Simulation summary

Task: estimate the r2SCAN+U result for MgMnO4Sc (P2_12_12_1, no. 19) (remark: the magnetic order is undecided).
Answer: maximum atomic magnetic moment μ_max 4.02 μ_B, Js 0.59 T and E(lowest non-FM order) − E(FM) 1 meV per magnetic atom

Q: What does r²SCAN give for C4FeSc3 (Immm, no. 71)?
A: The maximum atomic magnetic moment μ_max is 2.26 μ_B, the Js is 0.06 T, the magnitude of the spin polarization at the Fermi level is 4 % and the E(lowest non-FM order) − E(FM) is -42 meV per magnetic atom.

Task: estimate the r2SCAN+U result for LiMn2O8Ti2V (P4_32_12, no. 96) (remark: the magnetic order is undecided).
Answer: maximum atomic magnetic moment μ_max 4.03 μ_B, Js 0.23 T and E(lowest non-FM order) − E(FM) -21 meV per magnetic atom

Q: What does r²SCAN give for C2CrU (Pnma, no. 62)?
A: The maximum atomic magnetic moment μ_max is 1.49 μ_B, the Js is 0.00 T, the magnitude of the spin polarization at the Fermi level is 0.00 % and the E(lowest non-FM order) − E(FM) is -55 meV per magnetic atom.

Task: estimate the r2SCAN+U result for Cu3Ge2Nb2O12 (Pn-3, no. 201).
Answer: maximum atomic magnetic moment μ_max 0.70 μ_B, Js 0.00 T and E(lowest non-FM order) − E(FM) -1 meV per magnetic atom

Task: estimate the r2SCAN+U result for Li12Fe4SbO3(HPO4)3(PO4)4(OH) (P1) (remark: the magnetic order is undecided).
Answer: maximum atomic magnetic moment μ_max 3.48 μ_B, Js 0.00 T and E(lowest non-FM order) − E(FM) -1 meV per magnetic atom

Q: What does r²SCAN give for AsMnNa (P4/nmm, no. 129)?
A: The maximum atomic magnetic moment μ_max is 3.96 μ_B, the Js is 0.00 T and the E(lowest non-FM order) − E(FM) is -460 meV per magnetic atom.
In the lab, it shows an ordered moment of 4 μB (tetragonal Cu2Sb-type, powder, for Mn, neutron diffraction).

Q: What does r2SCAN+U give for Fe3Sc2GaO9 (P-3c1)?
A: The maximum atomic magnetic moment μ_max is 3.80 μ_B, the Js is 0.00 T and the E(lowest non-FM order) − E(FM) is -207 meV per magnetic atom.

Task: estimate the r²SCAN result for CGeSn (P-3, no. 147) (remark: the magnetic order is undecided).
Answer: maximum atomic magnetic moment μ_max 0.16 μ_B, Js 0.01 T and magnitude of the spin polarization at the Fermi level 27 %

Q: What does r2SCAN+U give for GaO6Ti3 (Pna2_1, no. 33)?
A: The maximum atomic magnetic moment μ_max is 0.69 μ_B, the Js is 0.00 T and the E(lowest non-FM order) − E(FM) is -11 meV per magnetic atom.

Q: What does r2SCAN+U give for VB2O4 (Cc)?
A: The maximum atomic magnetic moment μ_max is 2.20 μ_B, the Js is 0.00 T and the E(lowest non-FM order) − E(FM) is -19 meV per magnetic atom.

Q: What does r2SCAN+U give for monoclinic wolframite-type CuO4W?
A: The maximum atomic magnetic moment μ_max is 0.74 μ_B, the Js is 0.00 T and the E(lowest non-FM order) − E(FM) is -9 meV per magnetic atom.
In the lab, CuO4W (P-1) shows an ordered moment of 0.67 μB (for Cu).

Q: What does r²SCAN give for Fe4Mn3 (I4/mmm, no. 139) (remark: the magnetic order is undecided)?
A: The maximum atomic magnetic moment μ_max is 3.50 μ_B, the Js is 0.50 T, the magnitude of the spin polarization at the Fermi level is 3 % and the E(lowest non-FM order) − E(FM) is -91 meV per magnetic atom.

Q: What does r2SCAN+U give for Cu3KLuNi3O28P8 (P2, no. 3)?
A: The maximum atomic magnetic moment μ_max is 1.74 μ_B, the Js is 0.00 T and the E(lowest non-FM order) − E(FM) is -7 meV per magnetic atom.

Task: estimate the r²SCAN result for BaIrNiO6Rb (R-3m, no. 166) (remark: the magnetic order is undecided).
Answer: maximum atomic magnetic moment μ_max 1.78 μ_B, Js 0.34 T and E(lowest non-FM order) − E(FM) 0.0 meV per magnetic atom

Task: estimate the r2SCAN+U result for CaMn2SnO6 (P21) (remark: the magnetic order is undecided).
Answer: maximum atomic magnetic moment μ_max 4.22 μ_B, Js 0.85 T and E(lowest non-FM order) − E(FM) 0.0 meV per magnetic atom